DFT results

Q: What does r²SCAN+rVV10 give for rhombohedral AlGeLiO$_{4}$ [No. 146]?
A: The static dielectric constant is 5.6.

Task: estimate the PBEsol result for Al3SbAs2 [I-4m2] (remark: doubtful).
Answer: static dielectric constant 12.5

Q: What does PBEsol give for cubic ordered KBr$_{0.75}$Cl$_{0.25}$ [No. 229]?
A: The static dielectric constant is 10.6.

Task: estimate the r²SCAN+rVV10 result for orthorhombic HfPbSe$_{3}$ [No. 62].
Answer: static dielectric constant 24.3

When FRb (Fm-3m) is measured, the static permittivity is 6.48 (293 K).
Q: What does LDA give for rock-salt FRb [No. 225]?
A: The static dielectric constant is 6.1.

Q: What does r²SCAN+rVV10 give for tetragonal Al$_{2}$BePo$_{4}$ [No. 82]?
A: The static dielectric constant is 11.2.

Task: estimate the r2SCAN result for LaSbO3 [P21/c].
Answer: static dielectric constant 11.7

Task: estimate the PBEsol result for orthorhombic Cs$_{5}$O$_{6}$Rb [No. 44].
Answer: static dielectric constant 7.5

Task: estimate the r²SCAN+rVV10 result for rhombohedral Ni$_{2}$RbSe$_{3}$ [No. 166].
Answer: static dielectric constant 14.6

Task: estimate the r2SCAN result for WTeO6 [R-3].
Answer: static dielectric constant 34.4

Q: What does r2SCAN give for orthorhombic FMgNa$_{2}$O$_{4}$P [No. 60]?
A: The static dielectric constant is 6.4.

Task: estimate the PBE result for rhombohedral AlGa$_{2}$N$_{3}$ [No. 146] (-1.2% isotropic strain within the (0001) plane).
Answer: static dielectric constant 9.8

Task: estimate the PBEsol result for beta-AsLi$_{3}$O$_{4}$.
Answer: static dielectric constant 5.7

Task: estimate the r²SCAN+rVV10 result for Li2HgOCl2 [Cmc21].
Answer: static dielectric constant 7.0

Task: estimate the PBE result for orthorhombic CdS$_{2}$TeZn$_{2}$ [No. 44] (remark: doubtful).
Answer: static dielectric constant 11.6

Task: estimate the r²SCAN+rVV10 result for trigonal Cu$_{3}$KSe$_{2}$ [No. 164].
Answer: static dielectric constant 7.7

Experimentally, unstrained CaF2 (Fm-3m) has a static permittivity of 6.64 (303 K).
Q: What does LDA give for cubic CaF$_{2}$ (+1% isotropic strain within the (111) plane)?
A: The static dielectric constant is 7.5.

Q: What does r²SCAN+rVV10 give for tetragonal AlI$_{4}$Na [No. 82]?
A: The static dielectric constant is 4.6.

Task: estimate the r2SCAN result for arsenopyrite-type AsFeTe.
Answer: static dielectric constant 30.7

Task: estimate the PBEsol result for monoclinic ordered MgGe$_{0.5}$Si$_{0.5}$N$_{2}$ [No. 7].
Answer: static dielectric constant 8.9

Q: What does PBEsol give for orthorhombic ordered Ta$_{0.5}$Nb$_{0.5}$N [No. 44] (remark: doubtful)?
A: The static dielectric constant is 24.6.

Q: What does PBE give for monoclinic ordered In$_{0.25}$Ga$_{0.25}$Al$_{0.5}$P$_{0.75}$As$_{0.25}$ [No. 8] (remark: doubtful)?
A: The static dielectric constant is 12.6.

Q: What does PBEsol give for cubic ordered CdSe$_{0.25}$S$_{0.75}$ [No. 215] (remark: doubtful)?
A: The static dielectric constant is 10.4.

In experiments on unstrained ZnO (P63mc), the static permittivity is 8.75.
Q: What does PBE give for rock-salt ZnO [Fm-3m] (+1.5% shear strain between [110] and [001])?
A: The static dielectric constant is 30.5.

Q: What does HSE06 give for delafossite AgAlO$_{2}$ [No. 166]?
A: The static dielectric constant is 9.7.

Experimentally, C (diamond, Fd-3m) has a static permittivity of 5.5 (undoped).
Q: What does PBEsol give for C [Fd-3m] (+2% biaxial strain in the (001) plane, other dimensions held)?
A: The static dielectric constant is 5.9.

Q: What does r²SCAN+rVV10 give for rhombohedral Hf$_{2}$PbRaS$_{6}$ [No. 146]?
A: The static dielectric constant is 53.4.

Q: What does r²SCAN+rVV10 give for orthorhombic I$_{4}$InNa [No. 31]?
A: The static dielectric constant is 6.6.

Q: What does r2SCAN give for trigonal F$_{2}$OTi [No. 152]?
A: The static dielectric constant is 28.4.

Task: estimate the PBEsol result for trigonal ordered Sc$_{0.5}$Ga$_{0.5}$N [No. 156].
Answer: static dielectric constant 12.9

Task: estimate the PBEsol result for cubic ordered Mg$_{0.75}$Zn$_{0.25}$Se [No. 215].
Answer: static dielectric constant 8.0

Task: estimate the r²SCAN+rVV10 result for monoclinic BeF$_{4}$Ge [No. 11].
Answer: static dielectric constant 15.8